Crystal & Space group & System & experiment & Method & Remark & Result \\
\hline
CaAs & P-62m & sulfur-on-arsenic substitution (S$_{As}$), site 4h at 1/3 2/3 0.22, in the growth that favours it most & - & r2SCAN+rVV10 with HSE06 band edges & - & formation energy in the -1 charge state with the Fermi level at the valence band maximum 0.91 eV \\
Pt$_{3}$Ni$_{2}$Mn$_{3}$ & Immm & - & - & r2SCAN & - & minimum Mn–Ni interatomic distance 2.53 Å; minimum Ni–Pt interatomic distance 2.59 Å; minimum Mn–Pt interatomic distance 2.68 Å \\
In$_{2}$Zn$_{3}$Ba$_{2}$ & C2/m & - & - & r2SCAN & - & optical reflectivity R at 450 nm 50 %; optical reflectivity R at 550 nm 47 %; optical reflectivity R at 633 nm 44 %; optical reflectivity R at 650 nm 46 % \\
Ba3SrGe2O8 & P-3m1 & electrons & - & r2SCAN+SOC & - & largest ratio of power factor to scattering time at 300 K 2.6 ×10¹⁰ W/(m K² s); largest ratio of power factor to scattering time at 600 K 7.2 ×10¹⁰ W/(m K² s); largest ratio of power factor to scattering time at 900 K 13 ×10¹⁰ W/(m K² s) \\
KHC5O4S2 & P21/c & - & - & r2SCAN & - & bulk modulus B 13 GPa \\
Hf6NiGa2 & P-62m & - & - & PBEsol+SOC & - & λ$_{e}$-ph 0.77; partial λ of the lowest three phonon branches relative to λ$_{tot}$ 47 %; critical temperature for superconductivity 3.3 K; anisotropic superconducting transition temperature 3.8 K; McMillan T$_{c}$ 3.6 K; T$_{c}$^AD 3.8 K \\
C$_{6}$H$_{6}$N$_{4}$O$_{2}$ & P-1 & - & volume 9.31 Å³/atom (153 K, diffraction) & r2SCAN+rVV10 & - & mean atomic volume 8.9 A^3/atom \\
YPd3Pt2 & R-3m & - & - & r2SCAN & - & unscreened Drude plasma energy 4.14 eV; lowest unscreened intraband plasma energy over electric-field directions 2.88 eV; energy of the lowest plasmon mode 9.59 eV; localized surface plasmon resonance quality factor −ε$_{1}$/ε$_{2}$ at 633 nm 0.45; α$_{s}$ (opaque sample) 38 %; visible light transmittance of a 10 nm film 34 % \\
Ge–As–Te–Se glass (6 at.% Ge, 17 at.% As, 21 at.% Te and 56 at.% Se) & - & - & - & r2SCAN with HSE06's shift & a learned potential made the glass & n (λ = 1550 nm) 3.102 \\
Mn$_{2}$Br$_{3}$F & C2/m & - & - & r2SCAN+U+rVV10 & - & b-axis hole effective mass 0.48 m0 \\
Th$_{4}$N$_{2}$Bi$_{2}$SO & C222 & +1% biaxial strain in the (100) plane & - & SevenNet-l3i5 (machine-learned potential) & - & strain energy per atom 2.096 meV per atom; direction-averaged in-plane stress σ$_{ip}$ (positive for tension) 1.437 GPa \\
ThMnRbS$_{4}$ & P-1 & - & - & r2SCAN+rVV10 shifted to the HSE06 gap & - & 589 nm refractive index for polarization 16° off the c-axis 2.41; refractive index n at 7° from [010] (λ = 589 nm) 2.90; index of refraction at 9° to the a-axis for a wavelength of 589 nm 3.62 \\
MgAg(110) (Pm-3m) on an Ag$_{2}$GeS$_{3}$(100) (Cmc2$_{1}$) substrate & - & - & - & r2SCAN+rVV10 & - & minimum distance across the interface d$_{min}$ 2.57 Å; dipole potential step across the interface -0.62 eV \\
Si-Al-O-N glass (cation ratio Si:Al = 63:37, N/(N+O) = 0.37) & - & - & - & r2SCAN+rVV10 & a learned potential made the glass & density ρ 2.93 g cm⁻³ \\
AlP$_{1-x}$Sb$_{x}$ (x = 0.8125)–InP$_{1-x}$Sb$_{x}$ (x = 0.5) heterointerface, pseudomorphic on GaSb(001) & - & - & - & HSE06+SOC & - & conduction-band offset (InP$_{0.5}$Sb$_{0.5}$ minus AlP$_{0.1875}$Sb$_{0.8125}$) -0.645 eV; valence-band offset (AlP$_{0.1875}$Sb$_{0.8125}$ minus InP$_{0.5}$Sb$_{0.5}$) -0.179 eV; computed band gap E$_{g}$ of AlP$_{0.1875}$Sb$_{0.8125}$ 1.31 eV; computed band gap E$_{g}$ of InP$_{0.5}$Sb$_{0.5}$ 0.483 eV \\
Cr$_{4}$AlCuTe$_{8}$ & F-43m & at 300 K & - & r2SCAN+rVV10 & - & cubic anharmonic force as a percentage of the harmonic force at classical thermal displacements 19; four-phonon percentage of the total scattering rate of heat-carrying phonons 7; coherence contribution to lattice thermal conductivity in percent 1 \\